First-principles data

LDA run on AgAlS2 (space group P3m1) finished: mean atomic volume = 17.4 Å^3/atom [experimental value: volume = 18.14 Å³/atom (diffraction)]
r²SCAN run on WMo3N6 (space group P6322) finished: mean atomic volume = 10.7 Å^3/atom
r²SCAN run on Mg₂Au₂Zn (space group No. 127) finished: mean atomic volume = 18.3 Å^3/atom
r²SCAN+rVV10 run on TlAuS (space group Pmma) finished: mean atomic volume = 25.8 Å^3/atom
r²SCAN+rVV10 run on Li2B2O4(OH)4 (space group P21/c) finished: mean atomic volume = 8.3 Å^3/atom [experimental value: volume = 8.73 Å³/atom (diffraction)]
HSE12s run on wurtzite InSb (space group P63mc), -2.4% uniaxial strain along [0001] finished: mean atomic volume = 34.4 Å^3/atom [experimental value: unstrained InSb (F-43m): volume = 34.12 Å³/atom (diffraction)]
HISS run on Np₃Tl (space group No. 221) finished: mean atomic volume = 30.6 Å^3/atom [experimental value: volume = 26.16 Å³/atom (diffraction)]
r²SCAN+rVV10 run on Ag₂CdSe₄ (space group No. 88), pressure: 6 GPa finished: mean atomic volume = 20.6 Å^3/atom
r²SCAN+U run on Pu₂Br₄F (space group No. 166) finished: mean atomic volume = 29.1 Å^3/atom
r²SCAN run on Ag₄CuF₆ (space group No. 128) finished: mean atomic volume = 13.7 Å^3/atom
r²SCAN run on KSrNb₂O₆F (space group No. 71) finished: mean atomic volume = 15.1 Å^3/atom [experimental value: volume = 15.00 Å³/atom (298 K, diffraction)]
optB88-vdW run on MgTe (space group No. 216), biaxial ε∥ = +1.6%, (001) plane finished: mean atomic volume = 35.0 Å^3/atom [experimental value: unstrained MgTe (P63mc): volume = 33.00 Å³/atom (diffraction)]
r²SCAN+rVV10 run on Ag2GeTe2S (space group Cmc21) finished: mean atomic volume = 27.4 Å^3/atom
r²SCAN run on ScRu3Au (space group Cm) finished: mean atomic volume = 15.4 Å^3/atom
r²SCAN run on Na₃Ti₁₄N₁₈ (space group No. 12) finished: mean atomic volume = 9.9 Å^3/atom
MACE-MPA-0 (machine-learned potential) run on Sr₂Zr₃O₈ (space group No. 12) finished: mean atomic volume = 15.9 Å^3/atom
HSE06 run on Sc₄Hf₂TlIn (space group No. 123), superlattice period 2 + 2 finished: mean atomic volume = 23.1 Å^3/atom
r²SCAN run on Ba₂LaPd₉ (space group No. 166) finished: mean atomic volume = 19.9 Å^3/atom
vdW-DF-cx run on HfGeS₃ (space group No. 62) finished: mean atomic volume = 22.1 Å^3/atom
r²SCAN+U run on Sr₂CoPoO₆ (space group No. 14) finished: mean atomic volume = 13.4 Å^3/atom
r²SCAN run on O3-NaTiS2 (space group R-3m) finished: mean atomic volume = 18.4 Å^3/atom [experimental value: volume = 17.87 Å³/atom (diffraction)]
r²SCAN run on Ho3CuSnS7 (space group P63) finished: mean atomic volume = 21.1 Å^3/atom
r²SCAN run on hexagonal CdSe, -1.5% uniaxial strain parallel to [11-20] finished: mean atomic volume = 28.8 Å^3/atom [experimental value: unstrained CdSe (P63mc): volume = 28.05 Å³/atom (diffraction)]
r²SCAN run on SmZrF₇ (space group No. 4) finished: mean atomic volume = 16.2 Å^3/atom [experimental value: volume = 15.87 Å³/atom (diffraction)]
r²SCAN run on CsGaCl3 (space group Pm-3m), started as P1 finished: mean atomic volume = 27.2 Å^3/atom
r²SCAN+rVV10 run on C₁₄H₁₀ClN₃Pt (space group No. 15) finished: mean atomic volume = 10.4 Å^3/atom
r²SCAN run on CaZnGa₄ (space group No. 191) finished: mean atomic volume = 19.1 Å^3/atom
r²SCAN+D3(BJ) run on In₄SnO₈ (space group No. 12) finished: mean atomic volume = 13.8 Å^3/atom
r²SCAN run on Cu₂NiSn (space group No. 123), -4.5% uniaxial strain parallel to [110] finished: mean atomic volume = 13.2 Å^3/atom [experimental value: unstrained Cu2NiSn (Fm-3m): volume = 13.26 Å³/atom (diffraction)]
r²SCAN run on RbNbO3 (space group R-3c) finished: mean atomic volume = 16.3 Å^3/atom [experimental value: RbNbO3 (P-1): volume = 17.27 Å³/atom (diffraction)]
r²SCAN run on Y₃Ga₈ (space group No. 12) finished: mean atomic volume = 19.9 Å^3/atom
r²SCAN+SOC run on Ta₂Ti₃Ge (space group No. 166) finished: mean atomic volume = 16.6 Å^3/atom